{"compound": "hafnon (HfSiO4)", "method": "HSE03", "calculated Eg [eV]": 6.93, "measured": "HfSiO4 (amorphous): band gap = 6.0 eV"}
{"compound": "TaHfSe4", "space_group": "P3m1", "method": "r2SCAN", "calculated Eg [eV]": 0.00}
{"compound": "Li3PO4", "space_group": "Pnma", "method": "HSE06", "calculated Eg [eV]": 7.87, "measured": "optical gap = 8.37 eV (single crystal, 78 K, optical absorption edge at K = 100 cm-1)"}
{"compound": "Al1.5Co0.5O3", "space_group": "R-3c", "system": "random alloy", "method": "HSE06", "calculated Eg [eV]": 4.27}
{"compound": "Zn2AgNaBr6", "space_group": "C2/c", "method": "HSE06", "calculated Eg [eV]": 3.49}
{"compound": "KSbF4", "space_group": "Pmmn", "method": "HSE06", "calculated Eg [eV]": 5.69}
{"compound": "TiZrV2Si4", "space_group": "Pm", "method": "r2SCAN", "calculated Eg [eV]": 0.00}
{"compound": "pyrochlore Sn2Bi2O7", "space_group": "Fd-3m", "system": "under uniaxial strain of +2% in the [110] direction", "method": "HSE06", "calculated Eg [eV]": 3.80, "measured": "unstrained Sn2Bi2O7 (phase not stated): optical gap = 2.75 eV (Tauc plot, hydrothermal powder, UV-vis diffuse reflectance)"}
{"compound": "UTe4Br5", "space_group": "P-1", "method": "HSE06", "calculated Eg [eV]": 1.92}
{"compound": "PbSrF4", "space_group": "R-3m", "system": "at the lattice parameters of SrCaF4", "method": "WC", "calculated Eg [eV]": 4.38}
{"compound": "Sb2Se3", "space_group": "C2/m", "method": "HSE06", "calculated Eg [eV]": 0.83, "measured": "Sb2Se3 (phase not stated): band gap = 1.2 eV (direct, approximate)"}
{"compound": "Al4Ni5W", "space_group": "P4/mmm", "system": "under biaxial strain of +3% in the (001) plane", "method": "r2SCAN", "calculated Eg [eV]": 0.00}
{"compound": "Pt3Hf", "space_group": "Pm-3m", "system": "at the lattice parameters of CrPt3", "method": "rev-vdW-DF2", "calculated Eg [eV]": 0.00}
{"compound": "FeYGe3", "space_group": "I4mm", "method": "r2SCAN", "calculated Eg [eV]": 0.00}
{"compound": "ULiBr6", "space_group": "C2", "method": "HSE06", "calculated Eg [eV]": 2.72}
{"compound": "Mn2ZnTe4", "space_group": "Fd-3m", "method": "HSE06", "calculated Eg [eV]": 0.00}